According to hybrid DFT (HSE06), the fluorine-fluorine pair (F_O–Fᵢ) in monoclinic ZrO₂ [#14] (remark: F_O–F_i(+2) can rearrange into a lower defect; F_O–F_i can rearrange into a lower defect) has a net spin moment (charge +2) of 2 μB. At the DFT (PBEsol) level, RbSr₂O₆I [#148] shows an elastic constant C33 of 94.67 GPa, an elastic constant C44 of 23.40 GPa, a Poisson's ratio (Hill average) of 0.295, a longitudinal speed of sound in a polycrystal of 4.290 km/s, a transverse speed of sound in a polycrystal of 2.312 km/s and an elastic Debye temperature of 302.4 K. At the DFT (r2SCAN) level, Sr₆GaRu₂O₁₂ [#12] (T/K = 600) (remark: metallic, and in good metals electrons carry most of the heat; the lattice part leaves out scattering by electrons, so may be too high) shows a lattice thermal conductivity (a) of 1.9 W/(m K), a lattice thermal conductivity (b) of 2.0 W/(m K) and a lattice thermal conductivity (c) of 1.9 W/(m K). According to G₀W₀@r²SCAN, jeppeite (K2Ti6O13) [C2/m] has a calculated least direct gap by G0W0, before the exciton of 4.84 eV. At the DFT (r2SCAN) level, ZnSeO₃ [#14] (T/K = 600) shows a lattice thermal conductivity of 1.6 W/(m K), an isotopically pure lattice thermal conductivity of 1.6 W/(m K), a lattice thermal conductivity in 100 nm grains of 1.4 W/(m K), a lattice thermal diffusivity of 0.61 mm²/s, an isochoric heat capacity of 2.68 MJ/(m³ K) and a heat capacity weighted anharmonic linewidth percent of frequency of 7.5. At the r²SCAN+rVV10 with HSE06 band edges level, a tellurium vacancy in Cs₂Te₂ [#55] shows a zero phonon line (hole capture at charge -1) of 1.41 eV. At the DFT (r2SCAN) level, a (1 0 2̄) slab of Nb₂S₃ [#11] (outermost layer S (out of NbS), subsurface Nb, S, Nb, NbS and S) shows a work function of 4.22 eV. At the DFT (r2SCAN) level, ScRhIrSn [#119] shows an elastic constant (C11) of 285 GPa, an elastic constant (C12) of 133 GPa, an elastic constant (C13) of 141 GPa, an elastic constant (C33) of 280 GPa, an elastic constant (C44) of 98.2 GPa and an elastic constant (C66) of 128 GPa. According to r²SCAN+rVV10, RbMgSnTe₃ [#11] has a mean Bader basin volume (Rb) of 29.9 Å³, a mean Bader basin volume (Mg) of 7.2 Å³, a mean Bader basin volume (Sn) of 23.8 Å³ and a mean Bader basin volume (Te) of 50.2 Å³. At the DFT (r2SCAN) level, Li2Ti4O9 [P-3c1] (face: (0 0 1)) shows a share of the equilibrium shape on {0001} of 60 %. According to DFT (r2SCAN), Ag₅AuF₈ [#82] (remark: signs depend on the cell's orientation) has a piezoelectric stress coefficient (e14) of -0.04 C/m², a piezoelectric stress coefficient (e15) of -0.17 C/m², a piezoelectric stress coefficient (e31) of -0.11 C/m² and a piezoelectric stress coefficient (e36) of -0.20 C/m². At the HSE03 level, Ca₃SiO [#74] (-1.5% isotropic strain within the (010) plane) shows a calculated band gap of 0.32 eV. In experiments on unstrained Ca3SiO (Imma), the band gap is 0.87 eV (powder, diffuse reflectance). At the WC level, the (11-20) surface of YPtP [P-6m2] (10.2 Å film) shows a work function of 4.10 eV. At the HSE12 level, a (1 0 0) slab of BaFeRhAs₂ [#119] (film 6.0 angstroms in thickness) shows a density of states within about 0.2 eV of the Fermi level of 0.162 states/eV per atom, a spin polarisation near the Fermi level of 39.07 % and a largest spin moment on one atom of 3.177 μB. At the DFT (r2SCAN) level, PtZnC₄N₄ [#132] (pressurized to 3 GPa) shows a lattice constant a of 4.837 Å, a lattice constant c of 14.58 Å, a density of 3.547 g/cm³, a mean distance to the nearest neighbour of 1.314 Å and a mean distance from the Pt site to its 4 nearest neighbours of 1.952 Å. In experiments on PtZnC4N4 (P42/mcm) at ambient pressure, a = 5.359, c = 13.455 Å (single crystal, 291 K, single-crystal X-ray diffraction). According to DFT (r2SCAN), lead substituting for indium in Heusler HfAu₂In (substituted fraction x = 1/8) has a lattice constant a of 6.761 Å, a mean distance from the doped site to its 8 nearest neighbours of 3.004 Å and a change in volume per atom of 1.126 %. According to DFT (r2SCAN), HfTaMn [#74] has a mean Bader charge (Hf) of 1.22 e, a mean Bader charge (Ta) of -0.39 e and a mean Bader charge (Mn) of -0.83 e. According to BLYP, a (1 0 0) slab of PdCu₃ [#139] (film 7.4 angstroms in thickness) (remark: doubtful: it includes the strain energy of another functional's geometry) has a surface energy of 1.13 J/m². At the r²SCAN+U level, Cs₃Rb₃ZnCoO₅ [#8] shows a calculated least direct gap of 2.03 eV. At the PET-OMAD-S (machine-learned potential) level, ordered Ga₀.₅Al₀.₅P [#156] shows a bulk modulus of 80 GPa. According to hybrid DFT (HSE06), NaTl₃Mn₂Cl₈ [#164] has a calculated least direct gap of 4.78 eV and a calculated band gap with spin-orbit coupling of 4.34 eV. According to DFT (r2SCAN), BiSbOSe2 [P4/nmm] has a r2SCAN gap without the coupling of 0.06 eV. At the revPBE level, calcite-type FeBO3 [R-3c] (remark: without LO-TO splitting) shows a highest zone-center phonon of 1149 cm⁻¹. According to DFT (r2SCAN), Sc2NiSi [Amm2] has a reflectance (450 nm) of 47 %, a reflectance (550 nm) of 50 %, a reflectance (633 nm) of 57 % and a reflectance (650 nm) of 57 %.